| formula | space group | system | theory | remark | result | measured |
|---|---|---|---|---|---|---|
| KNa2O(OH) | I4mm, #107 | Mg substitutional on Na | HSE06 | - | transition level above valence band (+1/0) 3.80 eV; transition level below conduction band (+1/0) 0.04 eV | - |
| ZnGa2SnAs4 | I-42m | - | r²SCAN+rVV10 | - | magnetic moment 0.0 μB/atom | - |
| Zr3CSb | Cmcm, #63 | - | r2SCAN | - | bulk modulus 142 GPa | - |
| SrTiO3 | P21/m, #11 | - | HSE06 | - | calculated smallest direct gap 5.938 eV | SrTiO3 (perovskite, Pm-3m): smallest direct gap = 3.75 eV (ellipsometry) |
| TaNb2Rh | P42/mmc | - | r2SCAN | - | electrons per atom (filled shells, Ta 5d) 3.9; band centre from the Fermi level (filled shells, Ta 5d) -2.34 eV; electrons per atom (filled shells, Nb 4d) 4.2; band centre from the Fermi level (filled shells, Nb 4d) -2.34 eV; electrons per atom (filled shells, Rh 4d) 8.1; band centre from the Fermi level (filled shells, Rh 4d) -3.31 eV | - |
| Ca2Pd4Ge3Bi | P-4m2 | - | r2SCAN | - | absorption of a small sphere in water (400 to 700 nm) 33 μm²/μm³; absorption of a small sphere in water (700 to 1350 nm) 4.0 μm²/μm³ | - |
| Ba2ZrF8 | Pnma, #62 | - | r2SCAN | without LO-TO splitting | highest zone-center phonon 529 cm-1 | - |
| Fr2CrS2 | Ibam, #72 | - | r²SCAN+rVV10 | - | field gradient Vzz (S) -2.67 ×10²¹ V/m²; field gradient's asymmetry (S) 0.60; quadrupole coupling size (S) 4.48 MHz; highest NQR line (S) 2.37 MHz | - |
| (10-110)-oriented TlTmS2 surface | R-3m, #166 | top layer S, then TlTm | r²SCAN+rVV10 | - | outer atoms move out from slab middle (S) -0.09 Å | - |
| tellurite (TeO2) | - | negative charge carriers (e⁻) | r²SCAN + SOC | - | Seebeck coefficient at 900 K (doping 1e+18 per cm³) -709 μV/K; Seebeck coefficient at 900 K (doping 1e+19 per cm³) -511 μV/K; Seebeck coefficient at 900 K (doping 1e+20 per cm³) -315 μV/K; Seebeck coefficient at 900 K (doping 1e+21 per cm³) -139 μV/K | - |
| SrZn2AlSi | Imm2, #44 | keeping the CaZn2AlSi lattice | HSE06 | - | density of states within about 0.2 eV of the Fermi level 0.170 states/eV per atom | - |
| MgHgS2 | P3m1, #156 | uniaxial strain ε = +0.75% along [1-100] | DD-RSH-CAM | - | calculated band gap 2.0 eV | - |